According to HSE06, CdGeTeO₆ (space group P312, trigonal) has a calculated band gap of 3.9 eV.
At the PBEsol level, TiNb₃ (space group P4/mmm, tetragonal) shows a lowest q = 0 optical phonon frequency ν_opt (minus sign if imaginary) of 100.6 cm⁻¹.
According to PBE, L12 TmIn₃ has a crystallographic density Dx of 8.63 g/cm3, an energy above the convex hull of competing phases of -59 meV atom⁻¹ and a DOS at the Fermi level of 0.58 per eV per atom.
According to WC, NbW₃CN₃ (space group P3m1, trigonal) has a calculated band gap of 0.0 eV.
At the PET-OMAD-S+D3(BJ) (machine-learned potential) level, GaBNAs (space group P6̄m2, hexagonal) shows a lowest q = 0 optical phonon frequency ν_opt (minus sign if imaginary) of -116.0 cm⁻¹.
At the r2SCAN level, CeCo₂Si₂ (space group I4/mmm, tetragonal) (spin polarization neglected) shows a modulus of elasticity in shear of 97 GPa and an elastic modulus of 237 GPa.
At the PBE level, 3C-silicon carbide (space group F4̄3m, cubic) (pressure: 10 GPa) (remark: without LO-TO splitting) shows a highest Γ-point phonon frequency of 830 cm⁻¹. Experiment gives SiC (3C (zinc blende), F-43m) at ambient pressure a highest zone-centre phonon of 797.5 cm⁻¹ (292 K, FTIR reflectance).
According to r²SCAN+rVV10, AgSnSb2Te5 (space group P3m1) has an exfoliation energy (E_exf) of 38.2 meV/Å² and an E_exf (no vdW term) of 17.9 meV/Å².
According to r2SCAN, Li₂Be₂SiTe₅ (space group C2, monoclinic) has a net magnetic moment μ of 0.0 μB per atom.
At the PBEsol level, ordered Cd₀.₂₅Hg₀.₂₅Zn₀.₅Se (space group P3m1, trigonal) shows a lowest q = 0 optical phonon frequency ν_opt (minus sign if imaginary) of 20.77 cm⁻¹.
According to PBE, zinc oxide (ZnO) (space group F4̄3m, cubic) ((001) plane strained biaxially by +0.75%) has a volume per atom of 12 Å³ per atom. Measurements on unstrained ZnO (P63mc) find a volume of 11.90 Å³/atom (293 K, diffraction).
At the r²SCAN, of the electrons alone, at long wavelengths level, KZn(CO₃)F (space group P6̄, hexagonal) shows a refr. index of 1.572 and a birefringence of 0.125.
According to LDA, a sheet of GeTiO3 (space group R-3) (1 layer) (remark: doubtful: it includes the strain energy of another functional's geometry) has a ΔEf of -2.5 eV/atom.
At the PBEsol level, ordered Sr₁.₅Ca₀.₅Pt (space group P4̄m2, tetragonal) shows a phonon contribution to the resistivity at T = 300 K along the best-conducting axis of 15.55 μΩ-cm, a maximum-to-minimum directional resistivity ratio of 1.33, a phonon contribution to the electrical resistivity at 77 K (Ziman formula) of 4.15 μΩ-cm, a temperature coefficient of the phonon-limited resistivity at 300 K of 0.34 % per K, a Drude relaxation time at 300 K of 81.2 fs and a Drude plasma frequency ωp from PBEsol of 1.80 eV.
According to HSE06, TlSrPbTaO₆ (space group P2₁, monoclinic) has a calculated smallest direct band-gap energy Eg,dir of 3.37 eV.
At the PBEsol level, IrRhAl₂ (space group P4/mmm, tetragonal) shows a transverse elastic wave velocity in the polycrystal of 3.077 km/s and a ΘD (elastic) of 432.6 K.
According to r2SCAN, Au₄Ti₅N₄ (space group P3̄m1, trigonal) has a bulk modulus B of 199 GPa.
According to r²SCAN, of the electrons alone, at long wavelengths, BaLa₂BeO₅ (space group I4/mcm, tetragonal) has a refr. index of 2.100 and a birefringence of 0.081.
At the r²SCAN+U level, MnCrF₄ (space group I4₁md, tetragonal) shows a crystallographic density Dx of 3.78 g/cm3 and an energy above the convex hull of competing phases of 44 meV atom⁻¹.
According to PET-OMAD-S (machine-learned potential), CaCu₅ (space group P6/mmm, hexagonal) (remark: without LO-TO splitting) has a highest Γ-point phonon frequency of 260 cm⁻¹.
According to r2SCAN, Zn2BrF3 (space group P21) has a volume per atom of 17 Å³ per atom.
At the PET-MAD-S 1.6+D3(BJ) (machine-learned potential) level, a sheet of 3R-WS2 (space group R3m) (2 layers) shows an energy of cleavage of 0.5 J/m^2.
According to PBEsol, YPt₅ (space group P6/mmm, hexagonal) has a ρλ figure of merit for c-axis transport of 6.551 10⁻¹⁶ Ω m².
At the r2SCAN level, Rb4NiO3 (space group R3) shows a calculated smallest direct band-gap energy Eg,dir of 1.21 eV.